Simulation summary

compound  space group  system  theory  remark  result  observed
BaCrN₂  Cmce, No. 64  -  DFT-r2SCAN  -  size of the Cr NMR quadrupolar coupling CQ 11.7 MHz; frequency of the uppermost Cr NQR line 5.93 MHz  -
Ca₅Ir₃S₁₂  P6̄2m, No. 189  [11̄00] axis strained uniaxially by +0.8%  optB88-vdW  -  electronic density of states near the Fermi level (within about 0.4 eV) 0.679 states/eV per atom  -
B19 MoPt  -  -  DFT-r2SCAN  -  cell volume per atom 15 Å³ per atom  -
trigonal selenium  P3₂21, No. 154  -  BLYP  it relaxed far from the starting structure  theoretical direct gap Eg^dir 1.87 eV  smallest direct gap = 1.95 eV (at an unstated temperature)
alpha-ThSi2-type LaSi2  I41/amd  -  DFT-HSE06  -  electronic density of states near the Fermi level (within about 0.2 eV) 0.333 states/eV per atom  -
In₂NpO₆  P4₂/mnm, No. 136  -  r2SCAN+U  -  theoretical direct gap Eg^dir 2.33 eV; bandgap calculated with spin–orbit coupling (SOC) 2.19 eV  -
Sr₃Ca₅Mn₅Ti₃O₂₄  P1, No. 1  -  DFT-HSE06  -  theoretical direct gap Eg^dir 2.30 eV  -
iodine (I)  I4/mmm, No. 139  at 2 gigapascals  DFT (LDA)  -  cell volume per atom 32 Å³ per atom  I (Cmce) at ambient pressure: volume = 41.15 Å³/atom (100 K, diffraction)
amorphous Si₀.₆Sr₀.₄O₁.₆  -  -  r2SCAN+rVV10  a learned potential made the glass; this method failed its lab check; its conductivities tend to be low  Allen-Feldman thermal conductivity at 300 K 0.613 W/mK; thermal diffusivity a (T = 300 K) 0.319 mm²/s  -
K₃AlAs₂  P1̄, No. 2  Asᵢ center  r2SCAN+rVV10 with HSE06 band edges  further charges may be stable  zero-phonon transition energy for electron capture by the q = 0 defect 0.54 eV; reorganisation energy λ for electron capture by a centre of charge 0 0.33 eV; average vibrational quantum for electron capture by a centre of charge 0 28 meV; lower bound on the electron–phonon coupling strength (Huang–Rhys S) for electron capture at defect charge 0 12.0; classical barrier height Eb for radiationless electron capture at defect charge 0 0.03 eV  -
Hf₂ON₂  I4/mmm, No. 139  Al_Hf center  DD-RSH-CAM  further charges may be stable  acceptor level (0/-) above Ev 0.69 eV; acceptor level (0/-) below Ec 3.17 eV  -
monoclinic TaSb₂(001)/orthorhombic Fe₃Al₂Si₄(010)  -  -  r2SCAN+rVV10  -  work per unit area to separate the interface into two free surfaces 3.68 J/m^2; minimum atom–atom distance between film and substrate 2.52 Å; contact potential difference Φ(TaSb₂) − Φ(Fe₃Al₂Si₄) -0.20 eV  -